Computed values

[vdW-DF-cx] Al4SiC4 in P63mc: mean atomic volume = 11.3 A^3/atom; vs experimental value: volume 11.20 Å³/atom (298 K, diffraction)
[r2SCAN] La2Ag3InGa4(1 1 2) slab in P-4m2, tetragonal, top layer Ag, then Ga: work function Φ = 3.81 eV